Calculated properties

InxGa1−xAs (x = 0.4375)–InxGa1−xAs (x = 0.8125) heterointerface, strained to InP (001) by HSE06 with spin–orbit coupling => barrier height for electrons going from In0.4375Ga0.5625As to In0.8125Ga0.1875As -0.135 eV, barrier height for holes going from In0.4375Ga0.5625As to In0.8125Ga0.1875As -0.071 eV, calculated band gap of In0.4375Ga0.5625As 0.627 eV, calculated band gap of In0.8125Ga0.1875As 0.421 eV
Ra3Ga3N5 [C2/c] by r²SCAN => volume per atom 18.5 Å³/atom
ordered Cd0.75Zn0.25S0.5Te0.5 [R3m], -0.5% isotropic strain within the (0001) plane by r²SCAN => strain energy Es 0.402 meV/atom, mean in-plane normal stress in the tension-positive convention -0.459 GPa
FeV5(PO4)6 [P1] by r²SCAN+U => main component Vzz of the EFG tensor at Fe 2.55 ×10²¹ V/m², quadrupole asymmetry parameter for iron 0.29
MnIr3 [P4/mmm], +0.75% biaxial strain in the (110) plane by r²SCAN (remark: not the ground state) => calculated VBM–CBM gap 0.00 eV
CaBe2N2 [I4/mcm] by r²SCAN => magnitude of CQ(Be) 1.56 MHz, maximum beryllium nuclear quadrupole resonance (NQR) frequency 0.781 MHz, main component Vzz of the EFG tensor at N 2.73 ×10²¹ V/m², quadrupole asymmetry parameter for nitrogen 0.11, magnitude of CQ(N) 1.35 MHz, maximum nitrogen nuclear quadrupole resonance (NQR) frequency 1.05 MHz
Rb2Hg2SnI4 [I4/mmm] by r²SCAN+rVV10 => ε″ (interband, 0.5 eV) 2.6, ε″ (interband, 0.75 eV) 30, ε″ (interband, 1 eV) 6.0, ε″ (interband, 1.25 eV) 2.0, ε″ (interband, 1.5 eV) 0.88, ε″ (interband, 2 eV) 3.3
KCuPdSe5 [P21/m] by r²SCAN shifted to the HSE06 gap => calculated excess of the optical onset over the energy gap 0.10 eV, photon energy at which the direct absorption coefficient reaches 10 μm⁻¹ 2.05 eV, direct absorption coefficient at 589 nm 13 per μm, ideal solar cell efficiency for a 0.5 μm thick absorber with direct absorption only 23.5 %
RbYCoCl6 [C2] by r²SCAN+U+rVV10 => Co magnetic moment 2.69 μ_B
Na3Bi2MnS6 [C2/m] by r²SCAN => electron occupation of the 6s subshell per bismuth atom 2.0, VBM-referenced center of mass of the occupied Bi 6s partial DOS -9.99 eV, electron occupation of the 6p subshell per bismuth atom 2.1, electron occupation of the 3d subshell per manganese atom 5.2, VBM-referenced center of mass of the occupied Mn 3d partial DOS -3.23 eV, electron occupation of the 3p subshell per sulfur atom 4.9
Ba2YTaS6 [Fm-3m] by r²SCAN+rVV10 => bulk modulus B 75 GPa
Sn2Si3Ge5 [R3m] by rev-vdW-DF2 => volume per atom 24.9 Å³/atom
Ag2GeTe2S [Cmc21] by r²SCAN+rVV10 => electron effective mass 0.12 mₑ
ferroelectric LiTaO3 [R3c] by evGW0@r²SCAN => calculated VBM–CBM gap 5.92 eV [observed: optical gap 4.7 eV (near-stoichiometric ferroelectric LiTaO3, UV-visible-NIR absorption)]
ordered AgAlSe1.5S0.5 [C2], (110) facet, S termination above Al, from the bulk band edges by HSE => surface IP 6.58 eV
double perovskite La2ZnIrO6, (010) facet, a half-occupied layer of O termination above a half-occupied layer of O, La, O, ZnIr, O, La, 2 O, 2 O and La, from the bulk band edges by r²SCAN => surface EA 4.18 eV
Na3CuAgAuC6 [Cm] by r²SCAN+SOC => volume per atom 17.8 Å³/atom
CaV2B6 [Immm] by r²SCAN => abs. cross section per particle volume (small sphere in water, 400–700 nm) 17 μm²/μm³, abs. cross section per particle volume (small sphere in water, 700–1350 nm) 6.0 μm²/μm³
n-butane (C4H10), at 4 gigapascals by PET-OMAD-S+D3(BJ) (machine-learned potential) => volume per atom 5.8 Å³/atom
Pa-3 PdAs2(111) on R-3c Al2O3(0001) by r²SCAN+rVV10 with HSE06 band edges (remark: this method failed a lab check: a barrier's change between two metals on one substrate) => n-type Schottky barrier height 4.78 eV, p-type Schottky barrier height 3.42 eV
MoSSe monolayer (Se side down) contacted by Au (110) by r²SCAN+rVV10 => unrelaxed work of adhesion 0.785 J/m², interfacial separation d_int 2.61 angstrom, contact work function 5.07 eV, ΔE_vac on adding the sheet 0.0390 eV
ordered Hg0.25Cd0.75S [Pmn2_1], p-type conduction by HSE06 with spin–orbit coupling => Seebeck coefficient S at T = 300 K and doping concentration 1e+18 cm⁻³ 560 μV K⁻¹, Seebeck coefficient S at T = 300 K and doping concentration 1e+19 cm⁻³ 363 μV K⁻¹, Seebeck coefficient S at T = 300 K and doping concentration 1e+20 cm⁻³ 182 μV K⁻¹, Seebeck coefficient S at T = 300 K and doping concentration 1e+21 cm⁻³ 63 μV K⁻¹
Si29.4B4.8O65.9 glass by r²SCAN+rVV10 (remark: a learned potential made the glass) => volumetric mass density 2.174 g cm⁻³, elastic modulus 59.010 GPa, average cation coordination number 3.862, avg. bond length 1.594 angstrom, ΔEf -2.917 eV per atom
Hf2Pd3 [Cmcm] by r²SCAN => ε″ (interband, 3 eV) 10, ε″ (interband, 5 eV) 15